According to r2SCAN, the hafnium titanium nickel germanide HfTiNi2Ge4 [P4mm] has a density of states at the Fermi level with spin-orbit coupling of 0.58 per eV per atom.
At the r²SCANh level, In2Ga5As6Sb [R3m] shows a calculated VBM–CBM gap of 0.48 eV.
At the HSE06 level, magnesium indium telluride (MgIn2Te4) [I4/m] shows a D_calc of 5.024 g cm⁻³, an average nearest-neighbour interatomic distance of 2.834 Å, a lattice parameter along the a axis of 8.313 Å, a lattice parameter c of 7.312 Å and a mean Mg-site bond distance (CN = 4) of 2.903 Å. In experiments on MgIn2Te4 (β-Cu2HgI4 type, I-42m), the density is 5.39 g/cm³.
At the r²SCAN+U+rVV10 level, the titanium vanadium oxide TiV2O7 [R-3] shows a shear modulus of elasticity of 35 GPa and a Young's modulus of elasticity of 73 GPa.
According to DD-RSH-CAM, a vacant oxygen site in strontium hafnium tin oxide Sr4Hf3SnO12 [P-1] (site 2i at 0.43 0.51 0.75) (remark: further charges may be stable) has a (+2/+1) double donor level above the valence band of 3.89 eV, a (+2/+1) double donor level below the conduction band of 3.38 eV, a (+1/0) donor level above the valence band of 3.94 eV and a (+1/0) donor level below the conduction band of 3.33 eV.
According to r2SCAN, CaMnSe2 [R-3m] has a per-atom electron population of the occupied Mn(3d) states of 5.3, a normalized first moment of the occupied Mn 3d projected density of states about the VBM of -2.83 eV, a per-atom electron population of the occupied Se(4p) states of 5.3 and a normalized first moment of the occupied Se 4p projected density of states about the VBM of -2.36 eV.
At the r²SCAN+D4 level, rock-salt potassium chloride [Fm-3m] shows a c33 of 48.4 GPa, a c44 of 6.4 GPa and a c66 of 6.4 GPa. Measurements on it find a C44 of 6.31 GPa (NaCl type, single crystal, 298 K, adiabatic).
According to PBEsol + SOC, IST (In3SbTe2) [Immm] has an electrical resistivity along the a axis at room temperature of 16 μΩ cm, a b-axis resistivity at room temperature of 14 μΩ cm and an electrical resistivity along the c axis at room temperature of 18 μΩ cm.
According to r²SCAN+rVV10, the strontium bismuth oxide Sr5Bi2O2 [P4/mmm] has a stiffness coefficient c11 of 76.4 GPa, a stiffness coefficient c12 of 48.8 GPa, a stiffness coefficient c13 of 22.1 GPa, a stiffness coefficient c33 of 90.2 GPa, a stiffness coefficient c44 of 27.6 GPa and a stiffness coefficient c66 of 43.9 GPa.
According to AMSET without the carriers' screening of phonons (r²SCAN's bands fitted to HSE06's, with spin-orbit coupling), rutile zinc fluoride (temperature: 900, bands: hse06, carriers: holes, doping: 19) has a thermoelectric power from AMSET for 10¹⁹ holes/cm³ at 900 K of 718 μV/K, a maximum p-type power factor at 900 K from AMSET of 4.9 μW/(cm K²), a maximum p-type power factor along the best axis at 900 K from AMSET of 6.5 μW/(cm K²), a p-type power factor anisotropy at 900 K (AMSET, best-axis peak over worst-axis value at the same doping) of 3.9 and a figure of merit zT at 900 K and optimal hole doping, using an assumed value of κl of 0.41.
According to r²SCAN+rVV10, the silver lead selenide Ag2Pb3Se4 [C2/m] has an E_hull of 33 meV per atom, a cohesive energy of 3.39 eV atom⁻¹, a D_calc of 8.35 g cm⁻³ and an energy of formation including the spin-orbit interaction of -0.384 eV atom⁻¹.
At the r²SCAN+rVV10 level, Ag2HgSeCl2 [Cmc21] shows an EFG tensor eigenvalue Vzz for Ag of 8.25 ×10²¹ V/m², an EFG asymmetry parameter η at the Ag site of 0.30, an EFG tensor eigenvalue Vzz for Se of -23.6 ×10²¹ V/m², an EFG asymmetry parameter η at the Se site of 0.26, an EFG tensor eigenvalue Vzz for Cl of 2.90 ×10²¹ V/m² and an EFG asymmetry parameter η at the Cl site of 0.72.
At the r2SCAN level, the (0001) facet of barium scandium tantalum oxide Ba3Sc2TaO9 [P-3m1] (terminated by Ba over 3 O and, on the other side, terminated by Sc over BaO3) shows a γ_avg of 1.57 J/m2 and a mean tensile surface stress averaged over in-plane directions of -0.1 N/m.
According to r²SCAN + SOC, MnGe2Cl6 [C2/m] has a magneto-crystalline anisotropy energy density K_MCA of 0.021 MJ/m³ and a MCA energy of 0.028 meV per magnetic atom.
According to r²SCAN+rVV10, I4/mmm In(001) on Fm-3m HfC(100) has an interfacial work of separation of 1.60 J/m2, a shortest interfacial contact distance of 2.37 Å and a junction contact potential of -0.248 eV.
According to r2SCAN, actinium oxide (Ac2O3) [P-3m1] has a volume of 18.3 A^3/atom. In experiments on it, the volume is 18.16 Å³/atom (diffraction).
According to r²SCAN+rVV10, Ca2MnS3 [Pnma] (remark: without scattering by spins) has a r2SCAN phonon thermal conductivity in the a direction at room temperature from Boltzmann transport theory of 2.07 W/(m K), a b-axis κl at room temperature obtained by solving the BTE with the r²SCAN functional of 3.17 W/(m K), a c-axis lattice thermal conductivity at room temperature from the Boltzmann transport equation with r2SCAN of 1.47 W/(m K), a r2SCAN-BTE orientationally averaged lattice thermal conductivity at room temperature in the isotopically pure limit of 2.25 W/(m K) and a phonon thermal conductivity κph in the direction where it is highest, from the Boltzmann equation with r2SCAN at room temperature of 3.17 W/(m K).
According to PBEsol, Zr2VCo3 intermetallic [R-3m] has a bulk modulus K of 193 GPa.
At the r2SCAN level, thallium triborate (TlB3O5) [P212121] shows a volume of 12.3 A^3/atom. When TlB3O5 (P212121) is measured, the volume is 12.18 Å³/atom (diffraction).
According to HSE06, the rubidium zinc scandium bromide RbZnScBr6 [P312] has a calculated smallest valence-to-conduction band separation at the same k-point of 4.27 eV, a calculated band gap with SOC of 4.11 eV and a calculated minimum direct band gap with spin-orbit coupling of 4.11 eV.
At the r2SCAN level, YGe2 [Cmcm] shows an unscreened free-electron (Drude) plasma energy of 5.35 eV, a minimum principal-axis bare plasma energy ħω_p,min of 2.84 eV, a lowest-energy plasmon of 15.62 eV, a −ε1/ε2 at 633 nm of 0.27, a solar absorptance αs (opaque) of 41 % and a light transmittance τv of a 10 nm layer of 34 %.
According to r2SCAN, the thallium scandium hafnium sulfide Tl3Sc3HfS8 [R-3m] has an ab-plane hole mass of 1.0 m_e and a hole effective mass along c of 0.18 m_e.
At the r²SCAN with HSE06 band edges level, Ga on Mg's site in AgMg2GaS4 [I-42m] shows a number of unpaired spins in charge state +1 of 0.00, a number of unpaired spins in charge state 0 of 1 and a number of unpaired spins in charge state -1 of 0.00.
At the LDA level, KRbLaYTe3S [Pm] shows a direction-averaged hole mass mh (harmonic mean) of 0.386 m_e and an E_mix (ref. KRbLaYTe4 and KRbLaYS4, both P2/m) of 11.98 meV per atom.
According to r²SCAN+D4, InGa6P7 [R3m] (at 2 GPa) has a calculated minimum direct band gap of 1.571 eV.
At the r2SCAN level, IrS2 [Pnma] (at 300 K) shows a median speed of the phonons responsible for heat conduction along the hardest heat-flow direction of 2.2 km/s and a median relaxation time of heat-carrying phonons along the lowest-κ direction of 55 ps.
At the r2SCAN level, a neutral vacant cadmium site (site 2 of 4) in ordered CdS0.75Te0.25 [Pm] (32-atom cell, from the pure elements) shows a defect formation energy of 3.97 eV.
At the r2SCAN level, Eu5Si3H [I422] shows a magnetic moment per atom of 0.00 μ_B/atom.
At the r²SCAN+rVV10 with HSE06 band edges level, Fddd RuGa2(111) on Cmc21 K2S3(110) shows a valence band step from K2S3 to RuGa2 of 1.25 eV and a conduction band step from K2S3 to RuGa2 of -0.529 eV.
At the r2SCAN level, Hg2Ag3 intermetallic [C2/m] shows a mean Hg-site bond distance (CN = 12) of 3.010 Å.
At the HSE12s level, PoSe3 (001) [Im-3m] (11.7 Å film) (remark: doubtful: it includes the strain energy of another functional's geometry) shows a specific surface energy of 0.05 J/m2.
According to r2SCAN, barium cyanamide (BaCN2) [R-3m] (remark: without LO-TO splitting) has a top zone-centre optical mode of 2033 1/cm. In experiments on BaCN2 (tetragonal, I4/mcm), the highest zone-centre phonon is 1960 cm⁻¹ (powder, FT-IR).